compound & symmetry & system & functional & remark & highest phonon wavenumber at q = 0 (without LO–TO splitting) [cm^-1] & expt. \\
\hline
Sn$_{2}$CuAg & P3m1, #156 & - & SevenNet-0 (machine-learned potential) & without LO-TO splitting & 128 & - \\
NiMoWTi & F-43m, #216 & - & DFT-PBEsol & without LO-TO splitting & 255 & - \\
PbGa2SiS6 & P1 & - & r²SCAN+rVV10 & without LO-TO splitting & 566 & - \\
TiO$_{2}$ & Fd-3m, #227 & - & DFT-PBEsol & without LO-TO splitting & 994 & TiO2 (P42/mnm): highest zone-centre phonon = 828 cm⁻¹ (300 K, polarised Raman) \\
Pb$_{2}$Cs$_{2}$ClF$_{5}$ & Imm2, #44 & - & r²SCAN+rVV10 & without LO-TO splitting & 399 & - \\
cubic ZnLiSb & - & - & DFT-HSE06 & without LO-TO splitting & 235 & - \\
WTa$_{3}$C$_{2}$ & P3m1, #156 & - & PET-MAD-S 1.6 (machine-learned potential) & without LO-TO splitting & 644 & - \\
Sn$_{2}$BaSb$_{2}$ & P-3m1, #164 & - & PET-MAD-S 1.6 (machine-learned potential) & without LO-TO splitting & 134 & - \\
MoP & P-6m2 & +1.5% biaxial strain in the (10-10) plane & DFT-PBEsol & without LO-TO splitting & 398 & unstrained MoP (P-6m2): highest zone-centre phonon = 409 cm⁻¹ (single crystal, Raman at room temperature) \\
beta-SrCN$_{2}$ & - & -1.6% biaxial strain in the (0001) plane & DFT-PBEsol & without LO-TO splitting & 2056 & - \\
ordered Sc$_{0.5}$In$_{0.5}$N & P4/mmm, #123 & - & DFT-PBE & without LO-TO splitting & 496 & - \\
ZrHfCN & P4/mmm, #123 & - & DFT-r2SCAN & without LO-TO splitting & 542 & - \\
ordered PbS$_{0.5}$Se$_{0.5}$ & P4/nmm, #129 & - & DFT (LDA) & without LO-TO splitting & 190 & - \\
CuLiS & P4/nmm, #129 & - & DFT-r2SCAN & without LO-TO splitting & 357 & - \\
defect chalcopyrite Ga$_{2}$HgS$_{4}$ & - & - & DFT-PBEsol & without LO-TO splitting & 359 & - \\
Cu$_{2}$AgRh & P4/mmm, #123 & on the lattice of NiAgCu2 & DFT-r2SCAN & without LO-TO splitting & 274 & - \\
Ti2NbCN2 & I4mm & - & DFT-PBEsol & without LO-TO splitting & 670 & - \\
LiAsTe$_{2}$ & R-3m, #166 & - & r²SCAN+rVV10 & without LO-TO splitting & 244 & - \\
ordered In$_{0.5}$Al$_{0.5}$P & P3m1, #156 & - & GFN1-xTB (tight binding) & without LO-TO splitting & 372 & - \\
Ir2RhPt & P4mm & - & PET-MAD-S 1.6 (machine-learned potential) & without LO-TO splitting & 212 & - \\
B2 CoAl & Pm-3m & - & DFT-PBEsol & without LO-TO splitting & 341 & - \\
hcp Mg & P6$_{3}$/mmc, #194 & at 1 GPa & DFT-PBEsol & without LO-TO splitting & 263 & Mg (hcp, P63/mmc) at ambient pressure: highest zone-centre phonon = 7.23 THz (290 K, Γ3+ mode, from force-constant fit to measured phonon data) \\
CdMgSi$_{2}$As$_{4}$ & I-4, #82 & - & r²SCAN+rVV10 & without LO-TO splitting & 394 & - \\
L12 Rh$_{3}$Ti & - & - & DFT-r2SCAN & without LO-TO splitting & 221 & - \\